compound & symmetry & system & theory & remark & result & lab value \\
\hline
rutile TiO$_{2}$ & - & uniaxially strained by +1% along [100] & PBEsol & - & mean electronic relative permittivity 7.951; long-wavelength refractive index (mean over directions) 2.820 & unstrained TiO2 (rutile, P42/mnm): electronic permittivity 7.3 (square of refractive index), refractive index 2.72 \\
AcOI & P4/nmm, #129 & - & r2SCAN+D4 & - & formation energy -3.1 eV/atom & - \\
defect chalcopyrite HgGa2S4 & I-4 & - & r2SCAN+rVV10 & - & formation energy -0.7 eV/atom & - \\
BaBe$_{2}$N$_{2}$ & I4/mcm, #140 & - & HSE06@PBE & - & calculated band gap 2.5 eV & - \\
Cs2NaEuF6 & Fm-3m & - & r2SCAN & - & bulk modulus 37 GPa & - \\
Gd$_{2}$CuAuGe$_{2}$ & Pmc2$_{1}$, #26 & - & r2SCAN & - & shear modulus 49 GPa; Young's modulus 124 GPa & - \\
LuTl$_{3}$ & Pm$\bar{3}$m, #221 & with the lattice vectors of LuIn$_{3}$ & PBEsol & doubtful & density of states within about 0.2 eV of the Fermi level 0.381 states/eV per atom; mean Fermi velocity 8.346 10⁵ m/s & - \\
MgB$_{2}$ & P6/mmm, #191 & with the lattice vectors of YB$_{2}$ & r2SCAN & - & density of states within about 0.2 eV of the Fermi level 0.249 states/eV per atom; mean Fermi velocity 8.065 10⁵ m/s; Drude plasma energy (mean over directions) 6.259 eV; Drude plasma energy (in the basal plane) 6.425 eV; Drude plasma energy (along c) 5.912 eV; resistivity times mean free path, ρλ (mean over directions) 11.18 10⁻¹⁶ Ω m² & - \\
hcp Cd & - & P = 4 GPa & LDA & - & lowest optical phonon at the zone centre (negative if imaginary) 51.90 cm⁻¹ & - \\
LiReN$_{2}$ & P6$_{3}$/mmc, #194 & - & r2SCAN & - & density 10.04 g/cm³; energy above competing phases -237 meV/atom; cohesive energy 5.34 eV/atom & - \\
Th$_{2}$CN & R$\bar{3}$m, #166 & - & r2SCAN & - & bulk modulus 170 GPa & - \\
Pd$_{15}$P$_{2}$ & R$\bar{3}$, #148 & - & r2SCAN & - & volume 15 Å³/atom & volume 14.65 Å³/atom (diffraction) \\
rhombohedral CsInI3 & R-3, no. 148 & - & r2SCAN+rVV10 & - & density 4.67 g/cm³; cohesive energy 2.64 eV/atom & - \\
NaBC & P6$_{3}$/mmc, #194 & - & HSE06 & - & calculated least direct gap 1.47 eV & - \\
monoclinic Bi2Sb2STeSe4 & Pm, no. 6 & - & r2SCAN+rVV10 & - & calculated band gap 0.4 eV & - \\
ordered ZrSe$_{1.5}$S$_{0.5}$ & Cm, #8 & freestanding sheet, 1L nanosheet & PET-OMat-S+D3(BJ) (machine-learned potential) & - & cleavage energy 0.4 J/m2 & - \\
BaRhSi$_{3}$ & I4mm, #107 & - & r2SCAN & - & share of sunlight that a flat surface absorbs 39 %; plasmonic quality −ε1/ε2 at 633 nm 0.60; reflectance at 633 nm 59 %; transmittance of daylight through a film 10 nm thick 38 %; contrast of the reflectance between polarisations at 633 nm 31 points; mean ε2 of the transitions between bands from 800 to 2500 nm 50.5 & - \\
SnO & Pmn2$_{1}$, #31 & - & r2SCAN+rVV10 & - & formation energy -1.3 eV/atom & SnO (romarchite, P4/nmm): formation enthalpy -280.71 kJ/mol \\
rock-salt CsCl & - & neutral Va$_{\mathrm{Cl}}$, 32 atoms/cell & r2SCAN & - & mean outward shift of the defect site's first shell of neighbours 0.031 Å; largest shift of a host atom 0.031 Å & - \\
EuRh$_{5}$InAs$_{2}$ & P4/mmm, #123 & - & PBE & - & largest atomic moment 6.65 μB; magnetisation 0.00 T; size of the spin polarisation at Fermi level 0.0 %; lead of parallel spins over the best other order -2 meV per magnetic atom & - \\
ordered GaTe$_{0.5}$Se$_{0.5}$ & - & freestanding sheet, bilayer, 0° twist, Te atop Se & r2SCAN+D3(BJ) & - & binding energy of the two layers 0.161 J/m² & - \\
NaCrSe2 & R-3m & - & r2SCAN+rVV10 & the magnetic order is undecided & largest atomic moment 2.96 μB; magnetisation 0.43 T; lead of parallel spins over the best other order 0.0 meV per magnetic atom & ordered moment 2.36 μB (for Cr, powder neutron diffraction), saturation moment per atom 0.75 μB (single crystal, in a saturating field, 2 K, SQUID magnetometry) \\
Cs$_{2}$CaSnCl$_{6}$ & Fm$\bar{3}$m, #225 & - & r2SCAN+rVV10 & - & density 3.25 g/cm³; energy above competing phases 30 meV/atom; cohesive energy 3.69 eV/atom & - \\
Ba3Ge3H2 & C2/m & - & r2SCAN+rVV10 & - & spin polarisation of the current, negative for the minority spin 0.0 %; root-mean-square Fermi velocity 4.69 10⁵ m/s; lowest plasma frequency of any direction 0.17 eV; resistivity times mean free path 93.0 10⁻¹⁶ Ω m²; resistivity times mean free path, along the best axis 31.5 10⁻¹⁶ Ω m²; highest plasma frequency 2.71 eV & - \\
Rb$_{2}$(N$_{3}$)Cl & C2/m, #12 & - & r2SCAN+rVV10 & - & net magnetic moment 0.0 μB/atom & - \\
InGa$_{2}$AlAs$_{4}$ & P$\bar{4}$2m, #111 & - & HSE06@PBE & - & calculated band gap 1.2 eV & - \\
CuAu-ordered Ga$_{0.5}$Al$_{0.5}$N & P$\bar{4}$m2, #115 & - & MS2 & - & volume 11 Å³/atom & - \\
Na3ReO2N2 & Fmm2 & - & HSE06 & - & calculated band gap 3.9 eV & - \\
SrCdGeS$_{4}$ & Ama2, #40 & - & r2SCAN & - & formation energy -1.2 eV/atom & - \\
rutile RuO$_{2}$ & - & (001) biaxial strain, ε = +3% & PBEsol & - & density of states within about 0.2 eV of the Fermi level 0.755 states/eV per atom; Drude plasma energy (mean over directions) 3.615 eV; Drude plasma energy (in the basal plane) 3.640 eV; Drude plasma energy (along c) 3.563 eV; resistivity times mean free path, ρλ (mean over directions) 10.71 10⁻¹⁶ Ω m²; resistivity times mean free path, ρλ (in the basal plane) 11.02 10⁻¹⁶ Ω m² & unstrained RuO2 (P42/mnm): plasma energy 5.22 eV (Drude term of Drude-Lorentz fit, bulk), plasma energy 3.16 eV (in the basal plane, reflectivity) \\
LiNbO3-type FeInO$_{3}$ & - & - & r2SCAN+U & - & net magnetic moment 0.0 μB/atom & - \\
zinc-blende ZnO & - & (001) biaxial strain, ε = -1.2% & WC & - & calculated band gap 0.6 eV & unstrained ZnO (zinc blende, F-43m): band gap 3.27 eV \\